Task: estimate the r²SCAN result for Sr2Pd3Zn6 (P-62m).
Answer: bare Drude plasma energy 5.20 eV, lowest principal unscreened plasma frequency 5.08 eV, lowest plasmon energy 6.74 eV, plasmonic quality factor −ε_1/ε_2 at 633 nm 0.90, opaque-surface solar absorptance α_sol 28 % and VLT (10 nm film) 28 %

Task: estimate the DFT-LDA result for BaFeIrO6 (P312) (at a pressure of 1.5 GPa).
Answer: V/N 13 Å³ per atom

Task: estimate the r²SCAN+U result for K3MgNp2O9 (P3m1).
Answer: hull distance 64 meV atom⁻¹ and density 5.87 g/cm³

Task: estimate the AM05+SOC result for Ca4Po3Te (Pm-3m) (+3.6% biaxial strain in the (001) plane).
Answer: calculated band-gap energy 0.9 eV

Task: estimate the r²SCAN+rVV10 result for quartz-type GaPO4.
Answer: calculated band-gap energy 5.4 eV
In experiments on it, the band gap is 7.1 eV.

Q: What does r²SCAN+U give for PrCrO3 (Pnma)?
A: The bulk modulus divided by modulus of rigidity is 1.91, the longitudinal sound velocity v_L is 6.84 km/s, the transverse elastic wave velocity v_t is 3.80 km/s, the average acoustic velocity is 4.23 km/s, the Debye characteristic temperature is 555 K and the lower limit of lattice thermal conductivity is 1.6 W m⁻¹ K⁻¹.

Q: What does r²SCAN give for Cu2MgGaS4 (I-42m)?
A: The μ_0M_s is 0.047 T and the spin polarization at the Fermi level is -42 %.

Q: What does r²SCAN+rVV10 give for the F-43m ZnS(110)/Fd-3m La2Hf2O7(110) interface?
A: The separation work is 0.781 J m-2, the minimum interfacial distance is 1.97 angstrom and the dipole potential step across the interface is 1.51 eV.

Task: estimate the r²SCAN+rVV10 result for SnSeCl (P-1).
Answer: mean atoms-in-molecules (AIM) basin volume for Sn 23.1 Å3, mean atoms-in-molecules (AIM) basin volume for Se 36.2 Å3 and mean atoms-in-molecules (AIM) basin volume for Cl 33.8 Å3

Task: estimate the r²SCAN result for Y4SiPSe2 (P2/m).
Answer: Θ_D (elastic) 376.7 K

Task: estimate the r²SCAN result for Sr2RuCuN (P4/mmm).
Answer: bulk modulus B 71 GPa

Task: estimate the r²SCAN+rVV10 result for C19H14N2O4 (P-1).
Answer: n-type DOS effective mass 2.1 m_e, 300 K effective density of conduction-band states N_C 7.8e+19 cm^-3, energy difference between the first and second conduction bands 0.30 eV, hole mass 11 m_e, density-of-states mass m_d* for holes 7.4 m_e and effective valence band density of states (300 K) 5.1e+20 cm^-3

Task: estimate the r²SCAN+U result for Cu2Be3O5 (I-4m2).
Answer: maximum local moment m_max 0.64 μ_B and energy change from FM to the most stable non-FM ordering -15 meV per magnetic atom

Task: estimate the r²SCAN with spin–orbit coupling result for holes in LaInO3 (Imma).
Answer: Seebeck coefficient at 300 K and a carrier concentration of 1e+18 cm⁻³ 611 uV/K, Seebeck coefficient at 300 K and a carrier concentration of 1e+19 cm⁻³ 414 uV/K, Seebeck coefficient at 300 K and a carrier concentration of 1e+20 cm⁻³ 222 uV/K and Seebeck coefficient at 300 K and a carrier concentration of 1e+21 cm⁻³ 91 uV/K

Task: estimate the r²SCAN result for D022 VAl3 (I4/mmm) (+1% biaxial strain in the (110) plane).
Answer: out-of-plane strain ε_⊥ for the (110) orientation -0.228 %

Task: estimate the r²SCAN+rVV10 result for AsP3 (Pm).
Answer: phonon free energy at 50 K 43 meV atom⁻¹, phonon free energy at 100 K 41 meV atom⁻¹, phonon free energy at 200 K 27 meV atom⁻¹, phonon free energy at 298 K 4 meV atom⁻¹, phonon free energy at 600 K -107 meV atom⁻¹ and phonon free energy at 1000 K -313 meV atom⁻¹

Task: estimate the r²SCAN result for Ti2CuGa (Fm-3m).
Answer: ΔE_f -0.3 eV atom⁻¹

Q: What does GGA-PBEsol give for Ga2Hf2O7 (C2/m)?
A: The V/N is 12 Å³ per atom.

Q: What does r²SCAN give for the (001) surface of PuWC2 (Pnma) (ending in C over W)?
A: The direction-averaged surface stress (tensile positive) is -1.9 N/m.

Q: What does HSE06 with spin–orbit coupling give for AlAs/InGaP (In content 37.5%) on a (110) GaAs substrate?
A: The conduction band offset (In0.375Ga0.625P relative to AlAs) is 0.079 eV, the valence band offset (AlAs relative to In0.375Ga0.625P) is -0.113 eV, the calculated band gap of AlAs is 1.969 eV and the calculated band gap of In0.375Ga0.625P is 1.935 eV.

Task: estimate the r²SCAN result for Y3IrCu3 (C2/m).
Answer: ε′(633 nm) -3.9 and optical dielectric constant (imaginary part, 633 nm) 18

Q: What does r²SCAN give for TmMgIn (P-62m)?
A: The V/N is 24 Å³ per atom.

Task: estimate the r²SCAN+U result for CuPtF4 (P-1).
Answer: V/N 13 Å³ per atom

Task: estimate the r²SCAN result for YPd2In7 (I4/mmm).
Answer: Y 4d partial density of states at the Fermi level per eV per Y atom 0.52, Pd 4d partial density of states at the Fermi level per eV per Pd atom 0.13, In 5s partial density of states at the Fermi level per eV per In atom 0.054 and In 5p partial density of states at the Fermi level per eV per In atom 0.24